Computed values

We ran r²SCAN+D4 on chromic sulfate (Cr2(SO4)3) in R-3 and found that its spin moment of Cr is 2.41 μB.
When chromium(II) chloride (CrCl2) in Pnnm is calculated with r²SCAN+rVV10, the spin moment of Cr is 3.39 μB. When CrCl2 (Pnnm) is measured, the ordered moment is 3.86 μB (distorted rutile, for Cr).
We ran SCAN on uvarovite (Ca3Cr2O12Si3) and found that its spin moment of Cr is 2.42 μB.
We ran r2SCAN on Cu3Au-type CrPt3 and found that its spin moment of Cr is 3.27 μB. Experimentally, CrPt3 (Pm-3m) has an ordered moment of 2.22 μB (for Cr, 300 K, ordered alloy).
We ran r2SCAN on A15 Cr3Ga in Pm-3n and found that its spin moment of Cr is 2.96 μB.
We ran MS2 on CrAs in Pnma and found that its spin moment of Cr is 2.52 μB and its spin moment of As is 0.00 μB. In the lab, it shows an ordered moment of 1.67 μB (MnP type, for Cr, double-helix order).
When spinel cadmium chromium sulfide is calculated with revTPSS, the spin moment of Cr is 2.71 μB. In experiments on it, the ordered moment is 3 μB (normal cubic spinel, single crystal, for Cr, 2 K, SQUID magnetometry).